Simulation summary

According to r2SCAN, MoTc2Al (Fm-3m, no. 225) has a formation energy from the elements of -0.30 eV atom⁻¹. According to r²SCAN+rVV10, Rb2Ni3As4 (Fmmm, no. 69) has a crystallographic density Dx of 4.22 g/cm³, an energy of cohesion of 3.22 eV atom⁻¹ and a density of states at the Fermi energy of 0.47 per eV per atom. At the PBEsol level, Ru3Ag (P4/mmm) shows an a of 2.687 Å, a c-axis lattice parameter of 7.849 Å, a crystallographic density Dx of 12.05 g/cm³ and an average nearest-neighbor distance of 2.643 Å. At the r²SCAN, on the structure from r²SCAN, of the electrons alone, at long wavelengths level, Ca2Zn2HfN4 (R-3m, no. 166) shows a n (r²SCAN) of 2.692 and a birefringence Δn (r2SCAN) of 0.045. At the HSE06 level, rutile MgF2 (P42/mnm) (at 9 GPa) shows a calculated band-gap energy of 9.96 eV. As measured, MgF2 (P42/mnm) at ambient pressure has a band gap of 12.4 eV (reflectance). At the PET-MAD-S 1.6 (machine-learned potential) level, NbRu2Ir (P4/mmm, no. 123) shows a min. optical phonon freq. at Γ (imag. as negative) of 119.7 cm-1. According to PBEsol with the coupling to phonons, CuSe (F-43m) has a linear specific heat coefficient of 5.96 mJ/(mol K²). According to PBEsol, molybdenum phosphide (P-6m2, no. 187) (at 2 GPa) has an a of 3.196 Å, a c-axis lattice parameter of 3.168 Å, a crystallographic density Dx of 7.522 g/cm³, an average nearest-neighbor distance of 2.432 Å, a minimum distance from Mo to its nearest neighbors of 2.432 Å and a maximum first-shell Mo–neighbour separation r_max of 2.432 Å. Experimentally, MoP (P-6m2) at ambient pressure has a density of 7.34 g/cm³. Experimentally, MoP (WC type, P-6m2) at ambient pressure has a = 3.23, c = 3.2 Å. According to HSEsol, Li2HgBr4 (I-4, no. 82) has a net spin moment of 0.00 μB per atom. At the r2SCAN level, Cs10Cu9Br6Cl14 (Cmm2) shows a calculated direct band gap of 0.56 eV. At the r²SCAN+rVV10 level, Ca2CuBe2As3 (P3m1, no. 156) shows a formation energy from the elements of -0.79 eV atom⁻¹. At the r²SCAN+D4 level, ZrTe4Se (Cmcm) shows a formation energy from the elements of -0.64 eV atom⁻¹. According to PBEsol, Al2BAs3 (P3m1, no. 156) (under +2.4% shear between [1-100] and [0001]) has a min. optical phonon freq. at Γ (imag. as negative) of 60.45 cm-1, a lattice thermal conductivity at 300 K, averaged over x, y and z of 28.39 W/m-K, a basal-plane (⊥ c) lattice thermal conductivity at T = 300 K of 30.60 W/m-K, a c-axis phonon thermal conductivity κph at T = 300 K of 23.98 W/m-K and a Tr(κL)/3 at 300 K with zero isotopic mass variance of 28.56 W/m-K. According to r2SCAN, NaPdAg (Imma, no. 74) has a crystallographic density Dx of 6.82 g/cm³ and a density of states at the Fermi energy of 0.29 per eV per atom. At the r²SCAN+U level, Li3Ni4Al3O10 (Pm, no. 6) shows a crystallographic density Dx of 4.75 g/cm³ and an E_hull (compound itself excluded from the hull) of 45 meV atom⁻¹. According to r2SCAN, SrIr2As2 (I4/mmm, no. 139) (without spin polarization) has an incompressibility of 98 GPa.